DFT results

compound	space group	system	functional	remark	electronic heat capacity coefficient γ [mJ/(mol K²)]	measured
PtNi3Si2	P-6m2	-	PBEsol+DMFT	-	9.444	-
V3Mn3Sb2	R32	-	PBEsol+DMFT	-	30.752	-
Nb3Fe3Ni3In2Ga	Imm2	-	PBEsol+DMFT	-	87.19	-
L12 Ni3Sn	Pm-3m	-	PBEsol+DMFT	-	9.132	Ni3Sn (P63/mmc): Sommerfeld coefficient 9 mJ/(mol K²) (from the heat capacity, on a polycrystal)
HfZrIr2Co2In2	P-4m2	-	PBEsol+DMFT	-	46.288	-
CoSiGe	P4/nmm	-	PBEsol+DMFT	-	3.393	-
Hf2Co4Ga3	C2/m	-	PBEsol+DMFT	-	39.978	-
Sc3MoCo4	P4/mmm	-	PBEsol+DMFT	doubtful: the result may owe much to the strain of another method's geometry	50.112	-
TiHf5NiPt	Pmm2	-	PBEsol+DMFT	-	28.264	-
NbRhPtZn	F222	-	PBEsol+DMFT	-	4.884	-
SrNbIr	P4/nmm	-	PBEsol+DMFT	-	5.679	-
Cu3Ni	Pm-3m	same cell size and shape as Cu3Al	PBEsol+DMFT	-	7.308	-
AlNb2C2	Immm	-	PBEsol+DMFT	-	5.645	-
NiCo3Al4	Cmmm	-	PBEsol+DMFT	-	14.904	-
CrCo(001)	Pmma	8.6 Å thick	PBEsol+DMFT	-	9.424	-
RhIr2Al4	R-3m	-	PBEsol+DMFT	-	7.602	-
V6AlSb	Pm-3	-	PBEsol+DMFT	-	55.280	-
Ti2NiAl3	-	(10-10) film, about 9 Å thick (on the ordered crystal's own axes), with Si for the outermost Al	PBEsol+DMFT	-	20.688	-
C12H12I4CuN2	P-1	-	PBEsol+DMFT	-	4.62	-
W3VN4	Fmm2	-	PBEsol+DMFT	-	11.544	-
MnB4	Immm	+3% shear strain between [001] and [100]	PBEsol+DMFT	-	10.845	-
NiVO4	P2/c	same cell size and shape as FeVO4	PBEsol+DMFT	-	38.424	-
Ni5GaAs	P4/mmm	-	PBEsol+DMFT	-	3.591	-
Nb2VW	Fm-3m	-	PBEsol+DMFT	-	15.100	-
V4AlC2P	P-6m2	-	PBEsol+DMFT	-	8.152	-
Ti3Pd5	P4/mmm	(001) plane strained biaxially by +3%	PBEsol+DMFT	-	13.456	-
Ti3PbB	Pm-3m	same cell size and shape as Ti3GaB	PBEsol+DMFT	-	10.460	-
HfW2TiO8(001)	Immm	6.9 Å thick	PBEsol+DMFT	-	10.18	-
TiAgIn	C2/m	-	PBEsol+DMFT	-	14.178	-
SrRu2O6	P-31m	-	PBEsol+DMFT	-	9.603	-
V2Sn3Se10	C2/m	-	PBEsol+DMFT	-	65.04	-
ScRu2P2	I4/mmm	-	PBEsol+DMFT	-	4.400	-